First-principles data

With DFT-PBEsol, we obtain for Ta<sub>3</sub>W<sub>2</sub>Mo (P4/mmm, no. 123) a density of states within about 0.2 eV of the Fermi energy of 0.709 states/eV per atom, a Hill shear modulus of 80.74 GPa, a VRH Young's modulus of 219.4 GPa, an elastic constant C<sub>11</sub> of 388.3 GPa, an elastic constant C<sub>12</sub> of 196.8 GPa and an elastic constant C<sub>13</sub> of 193.0 GPa.
With r2SCAN+rVV10, we obtain for CsCuUSe<sub>3</sub> (Cmcm, no. 63) an energy above the convex hull of 0.0 meV per atom, a cohesion energy of 4.52 eV/atom, a crystallographic density D<sub>x</sub> of 6.42 g/cm^3 and a ΔH<sub>f</sub> (incl. SOC) of -1.345 eV/atom.
With DFT (LDA), we obtain for C<sub>12</sub>H<sub>16</sub>Cl<sub>4</sub>N<sub>2</sub>O<sub>6</sub>Pt (P-1, no. 2) (at 8 GPa) a reciprocal of the direction-averaged inverse hole effective mass of 1.167 m0.
With DFT-r2SCAN, we obtain for YRuGa<sub>2</sub> (Pnma, no. 62) a shear elastic modulus of 36.1 GPa, an E-modulus of 98.1 GPa, a ν of 0.36, a crystallographic density D<sub>x</sub> of 7.39 g/cm^3, a B of 116 GPa and a universal anisotropy factor A<sub>U</sub> of 1.7.
With r2SCAN+rVV10, we obtain for Cu<sub>3</sub>Au(111) on NaF(001) (rock salt structure) an interfacial spacing d of 2.54 Å.
With DFT-r2SCAN, we obtain for Na2AgCuF6 (P21/c) an energy above the convex hull of 0.0 meV per atom, a cohesion energy of 3.59 eV/atom and a crystallographic density D<sub>x</sub> of 4.37 g/cm^3.
Calculations on La<sub>4</sub>Co<sub>2</sub>Sn<sub>5</sub> (C2/m, no. 12) with DFT-r2SCAN (remark: metallic, and in good metals electrons carry most of the heat) yield a B/G ratio of 1.69, a v<sub>l</sub> of 3.91 km s⁻¹, a transverse sound velocity of 2.25 km s⁻¹, an average sound velocity of 2.50 km s⁻¹, a Debye temperature θ<sub>D</sub> of 249 K and a minimum lattice thermal conductivity κ<sub>min</sub> of 0.52 W/(m·K).
Experimentally, NaO (P-62m) at ambient pressure has a highest zone-centre phonon of 794 cm⁻¹ (powder, Raman). Calculations on sodium peroxide (P6<sub>3</sub>/mmc, no. 194) (at 1.5 GPa) with DFT-PBEsol (remark: without LO-TO splitting) yield an ω<sub>max</sub>(Γ) of 789 cm-1.
Calculations on Pd<sub>5</sub>HgSe (P4/mmm, no. 123) with DFT-r2SCAN yield a DOS(E<sub>F</sub>) (with SOC) of 0.33 per eV per atom.
Measurements on unstrained V2O5 (Pmmn) find an electronic permittivity of 4 and a refractive index of 2.42. With DFT-PBEsol, we obtain for orthorhombic vanadium pentoxide (Pmmn, no. 59) ((100)-plane biaxial strain: +3%) a lowest ω<sub>opt</sub>(Γ) (< 0 if imaginary) of 67.42 cm-1, an average high-frequency dielectric constant of 5.229 and a long-wavelength index of refraction (isotropic average) of 2.287.
Calculations on CsK2Yb(PO4)2 (P-3m1) with DFT-r2SCAN yield a magnetisation μ<sub>0M</sub> of 0.054 T.
Calculations on La3Ru4P4 (Immm) with DFT-r2SCAN yield a 11 component of the elastic stiffness tensor in Voigt notation of 224 GPa, a 12 component of the elastic stiffness tensor in Voigt notation of 101 GPa, a 13 component of the elastic stiffness tensor in Voigt notation of 118 GPa, a 22 component of the elastic stiffness tensor in Voigt notation of 215 GPa, a 23 component of the elastic stiffness tensor in Voigt notation of 81.4 GPa and a 33 component of the elastic stiffness tensor in Voigt notation of 209 GPa.
With DFT-r2SCAN, we obtain for Ba<sub>2</sub>Pd<sub>6</sub>InSn (C2/m, no. 12) a bulk resistivity times mean free path along the axis where the product is largest of 37.9 ×10⁻¹⁶ Ω m².
Calculations on Te substituting for Se (site 1 of 3) in CdHg3Se4 (Pmn21) (1 in 16) with DFT-r2SCAN yield a calculated energy of the lowest unoccupied state relative to the highest occupied state of 0.000 eV.
With DFT-r2SCAN, we obtain for NbMoNi<sub>6</sub> (Pmm2, no. 25) a number of electrons in occupied 4d states per Nb atom of 4.4, a normalized first moment of the occupied Nb 4d projected density of states about E<sub>F</sub> of -3.34 eV, a number of electrons in occupied 4d states per Mo atom of 5.4, a normalized first moment of the occupied Mo 4d projected density of states about E<sub>F</sub> of -3.31 eV, a number of electrons in occupied 3d states per Ni atom of 8.8 and a normalized first moment of the occupied Ni 3d projected density of states about E<sub>F</sub> of -2.28 eV.
With DFT-r2SCAN, we obtain for La<sub>4</sub>Ga<sub>3</sub>Ge (Pmm2, no. 25) (remark: the magnetic order is undecided) a largest atom-resolved magnetic moment of 0.17 Bohr magnetons, a magnetisation μ<sub>0M</sub> of 0.07 T and a magnitude of the spin polarization at the Fermi level of 43 %.